Computed values

crystal; space group; case; experimental value; theory; remark; result
tetragonal V4Ru5Pd; P4/mmm, no. 123; -; -; r²SCAN; metallic, and in good metals electrons carry most of the heat; "ratio of bulk to shear moduli (K/G) 2.78; v_l 6.05 km s⁻¹; transverse sound velocity 2.98 km s⁻¹; average acoustic velocity 3.35 km s⁻¹; characteristic Debye temperature Θ 417 K; κ_min 1.2 W m⁻¹ K⁻¹"
orthorhombic Rb2Cu2ZrTe4; C222, no. 21; -; -; r2SCAN + SOC; -; r2SCAN band gap with spin-orbit coupling 1.43 eV
triclinic AuSn4As2; P-1, no. 2; -; -; r2SCAN+rVV10; -; "electric field gradient (EFG) V_zz at arsenic nuclei -4.14 ×10²¹ V/m²; η of the EFG at As 0.80; As quadrupolar coupling constant C_Q (absolute value) 31.1 MHz; highest nuclear quadrupole resonance frequency of arsenic 17.1 MHz"
HfZrO4; Pc, no. 7; Al–La defect pair (AlHf–LaZr), an ordered alloy; -; HSE; "Al_Hf–La_Zr can rearrange into a lower defect; shallow levels aren't counted"; q_min (most negative stable charge) -2 e
monolayer MoSi2N4 on Ru(10-11); -; -; -; r2SCAN+rVV10 with HSE06 band edges; this method failed a lab check: a barrier's change between two contacts, against spectra; "Schottky barrier height for electrons 0.08 eV; Schottky barrier height for holes 2.297 eV"
Bi2CdO4; P-1; -; Bi2CdO4 (I41/amd): volume 17.49 Å³/atom (293 K, diffraction); r²SCAN; -; mean atomic volume 17.7 Å3/atom
trigonal MgS2O6F2; P-3, no. 147; at 300 K; -; r2SCAN+rVV10; -; "volumetric specific heat at constant volume 2.05 MJ/(m³ K); cubic anharmonic force as a percentage of the harmonic force at classical thermal displacements 13"
TiGaRuIr; F-43m; 1 + 1 superlattice; -; HSE; -; calculated bandgap 0.54 eV